GaBiBaO4 in P2_1/m / HSE06 / calculated least direct gap: 4.15 eV / calculated band gap with spin-orbit coupling: 3.98 eV / calculated least direct gap with spin-orbit coupling: 4.01 eV
chernovite (yttrium arsenate) / HSE06+D3 / calculated least direct gap: 6.31 eV
chalcopyrite lithium gallium telluride / HSE06 / calculated least direct gap: 2.62 eV / calculated band gap with spin-orbit coupling: 2.23 eV [expt.: band gap 2.31 eV (chalcopyrite)]
MgGa2SnAs4 in I-42m / r2SCAN+rVV10 / calculated least direct gap: 0.82 eV / calculated band gap with spin-orbit coupling: 0.72 eV
bismite (bismuth oxide) / HSE06 / calculated least direct gap: 3.69 eV / calculated band gap with spin-orbit coupling: 3.27 eV / density: 9.08 g/cm³ / energy above competing phases: 7 meV/atom [expt.: band gap 2.85 eV (α, monoclinic), density 9 g/cm³ (bismite); Bi2O3 (β, tetragonal, P-421c): band gap 2.58 eV]
C8H7NO3S in P2_1/m / HSE06 / calculated least direct gap: 4.62 eV / calculated band gap with spin-orbit coupling: 4.58 eV
TiPuKO5 in C2/c / HSE06 / calculated least direct gap: 2.51 eV
Na2CsBO3 in Pmmn / HSE06 / calculated least direct gap: 5.27 eV / calculated band gap with spin-orbit coupling: 5.20 eV
AgBaTeF in P4/nmm / HSE06 / calculated least direct gap: 2.52 eV / calculated band gap with spin-orbit coupling: 2.27 eV / calculated least direct gap with spin-orbit coupling: 2.27 eV
CoCaTeO6 in Cc / HSE06 / calculated least direct gap: 2.93 eV / calculated band gap with spin-orbit coupling: 2.92 eV
W2CuGdO8 in P-1 / HSE06 / calculated least direct gap: 2.79 eV / calculated band gap with spin-orbit coupling: 2.69 eV
beta-arsenic telluride / HSE06 / calculated least direct gap: 0.60 eV [expt.: As2Te3 (monoclinic, C2/m): band gap 1.0 eV (0 K)]
MnZnO3 in C2/m / HSE06 / calculated least direct gap: 3.46 eV
Be2MgSe3 in Cmc2_1 / HSE06 / calculated least direct gap: 4.44 eV
CoCuO3 in R-3 / r2SCAN+U / calculated least direct gap: 1.10 eV
C9H25NOPbSi2 in P-1 / HSE06 / calculated least direct gap: 4.41 eV / calculated band gap with spin-orbit coupling: 4.21 eV / calculated least direct gap with spin-orbit coupling: 4.23 eV
SnAg2BaSeS3 in P1 / HSE06 / calculated least direct gap: 1.69 eV / calculated band gap with spin-orbit coupling: 1.20 eV / calculated least direct gap with spin-orbit coupling: 1.69 eV
CuRbSe4 in P2_12_12_1 / HSE06 / calculated least direct gap: 1.84 eV / calculated band gap with spin-orbit coupling: 1.82 eV
HfP2Se6 in R3 / r2SCAN+rVV10 / calculated least direct gap: 1.95 eV
orthorhombic dicalcium silicide / HSE06 / calculated least direct gap: 0.74 eV / density: 2.16 g/cm³ / energy above competing phases: -37 meV/atom [expt.: band gap 0.9 eV (298 K), density 2.12 g/cm³ (X-ray)]
Tl2HfBr6 in R-3 / HSE06 / calculated least direct gap: 4.10 eV / calculated band gap with spin-orbit coupling: 3.96 eV / calculated least direct gap with spin-orbit coupling: 4.01 eV
NaOH·H2O in Pbca / HSE06 / calculated least direct gap: 6.28 eV / calculated band gap with spin-orbit coupling: 6.26 eV
PaTlI6 in C2/m / HSE06 / calculated least direct gap: 2.47 eV / calculated band gap with spin-orbit coupling: 2.19 eV / calculated least direct gap with spin-orbit coupling: 2.25 eV
tetradymite-type Sb2Te2Se in R-3m / GW (G₀W₀@HSE06) / calculated least direct gap: 0.44 eV / quasiparticle weight at valence top: 0.77 / quasiparticle weight at conduction bottom: 0.78 [expt.: band gap 0.34 eV (296 K, optical transmission)]
scandium(III) telluride in Immm / HSE06 / calculated least direct gap: 1.34 eV / calculated band gap with spin-orbit coupling: 0.29 eV / calculated least direct gap with spin-orbit coupling: 1.04 eV
Tl2HgBr2Cl2 in C2/m / HSE06 / calculated least direct gap: 2.55 eV / calculated band gap with spin-orbit coupling: 2.45 eV / calculated least direct gap with spin-orbit coupling: 2.48 eV
V2AgNaO4F4 in P2/c / HSE06 / calculated least direct gap: 3.15 eV / calculated band gap with spin-orbit coupling: 3.07 eV
LuB3H12 in Fm-3c / HSE06 / calculated least direct gap: 6.03 eV / calculated band gap with spin-orbit coupling: 5.95 eV
BeCaCl4 in I4_1/amd / HSE06 / calculated least direct gap: 7.49 eV / calculated band gap with spin-orbit coupling: 7.47 eV
RbBrCl3 in P1 / HSE06 / calculated least direct gap: 3.60 eV / calculated band gap with spin-orbit coupling: 3.48 eV
Rb3NaSe2O6 in P-3m1 / HSE06 / calculated least direct gap: 5.68 eV / calculated band gap with spin-orbit coupling: 5.49 eV
Ga4CdSb4Se in Imm2 / HSE06 / calculated least direct gap: 0.56 eV